With HSE03, we obtain for monoclinic scandium gallium aluminum oxide Sc2GaAlO6 [No. 8] a calculated maximum bandgap in the neighbourhood of the Fermi energy of 4.401 eV and a calculated electronic gap between occupied and empty levels of 4.401 eV.
With LAK, we obtain for I incorporated on the S sublattice (next to 1 Cd and 3 Hg) in rhombohedral ordered Cd0.5Hg0.5S [No. 160] (sublattice concentration 1/14) a calculated maximum bandgap in the neighbourhood of the Fermi energy of 0.870 eV and a calculated electronic gap between occupied and empty levels of 0.000 eV.
Calculations on Zn2SeTe [P3m1] with PBEsol yield a calculated maximum bandgap in the neighbourhood of the Fermi energy of 0.466 eV and a calculated electronic gap between occupied and empty levels of 0.466 eV. Measurements on ZnSe0.5Te0.5 (alloy, F-43m) find a band gap of 2.12 eV.
Calculations on monoclinic MgSbF5 [No. 14] with HSE06@PBE yield a calculated maximum bandgap in the neighbourhood of the Fermi energy of 5.541 eV and a calculated electronic gap between occupied and empty levels of 5.541 eV.
With PBEsol, we obtain for the neutral Ga vacancy (site 3 of 3) in monoclinic ordered Ga0.5Al0.5N [No. 8] (36-atom supercell) a calculated maximum bandgap in the neighbourhood of the Fermi energy of 2.179 eV and a calculated electronic gap between occupied and empty levels of 0.150 eV.
Calculations on orthorhombic ordered Ga0.75Al0.25As [No. 38] with PBE+D3(BJ) yield a calculated maximum bandgap in the neighbourhood of the Fermi energy of 0.786 eV and a calculated electronic gap between occupied and empty levels of 0.786 eV. As measured, Ga0.75Al0.25As (alloy, F-43m) has a band gap of 1.81 eV (film, 300 K, direct, reflectivity).
Calculations on monoclinic CuGaSSe [No. 9] (biaxial ε∥ = +0.75% on (001) ≡ {001}_tet) with r2SCAN+D3(BJ)-ATM yield a calculated maximum bandgap in the neighbourhood of the Fermi energy of 0.878 eV and a calculated electronic gap between occupied and empty levels of 0.878 eV. When unstrained CuGaSSe (I-42d) is measured, the band gap is 2.08 eV (experimental value quoted from Samanta).
Calculations on Co incorporated on the Li sublattice in tetragonal potassium lithium telluride KLiTe [No. 129] (12.5% Co doping, +1.5% biaxial strain in the (001) plane) with HSE06 (remark: doubtful) yield a calculated maximum bandgap in the neighbourhood of the Fermi energy of 1.170 eV.
Calculations on neutral interstitial H in cubic GeC7 [No. 215] (64-atom supercell) with HSE06@PBE (remark: doubtful) yield a calculated maximum bandgap in the neighbourhood of the Fermi energy of 1.636 eV.
Calculations on C incorporated on the N sublattice (site 1 of 4) in rhombohedral GeSi2N4 [No. 160] (sublattice concentration 1/16) with PBEsol yield a calculated maximum bandgap in the neighbourhood of the Fermi energy of 1.540 eV and a calculated electronic gap between occupied and empty levels of 0.000 eV.
Calculations on Mg7ZnO8 [P2/m] with PBEsol0 yield a calculated maximum bandgap in the neighbourhood of the Fermi energy of 6.329 eV and a calculated electronic gap between occupied and empty levels of 6.329 eV.
With HSE06, we obtain for a neutral native N interstitial in hexagonal indium(III) nitride (36-atom supercell) (remark: doubtful: the moment doesn't fit the electron count, so bands are partly filled on this k-mesh) a calculated maximum bandgap in the neighbourhood of the Fermi energy of 0.554 eV, a calculated electronic gap between occupied and empty levels of 0.000 eV, a total magnetization of the cell of 1.25 μB and a maximum atom-resolved spin moment of 0.306 μB. In the lab, undoped InN (P63mc) shows a band gap of 0.7 eV (approximate).
Calculations on cubic Mg4SnSiO8 [No. 216] with B3LYP yield a calculated maximum bandgap in the neighbourhood of the Fermi energy of 5.421 eV and a calculated electronic gap between occupied and empty levels of 5.421 eV.
Calculations on a neutral S vacancy in Ga4Se3S [P3m1] (32-atom cell) with r2SCAN+D3(BJ) (remark: doubtful) yield a calculated maximum bandgap in the neighbourhood of the Fermi energy of 0.459 eV.
Calculations on Te substituting for Br (13-fold site) in Pb2CO3Br2 [P4/mbm] (1 in 8) with PBEsol (remark: doubtful: the moment doesn't fit the electron count, so bands are partly filled on this k-mesh) yield a calculated maximum bandgap in the neighbourhood of the Fermi energy of 1.825 eV and a calculated electronic gap between occupied and empty levels of 0.000 eV.
Calculations on Al substituting for Ga in GaAs [P3m1] (1 in 18) with HSE06@PBE yield a calculated maximum bandgap in the neighbourhood of the Fermi energy of 1.372 eV and a calculated electronic gap between occupied and empty levels of 1.372 eV. When undoped GaAs (phase not stated) is measured, the band gap is 1.4 eV (direct, absorption edge).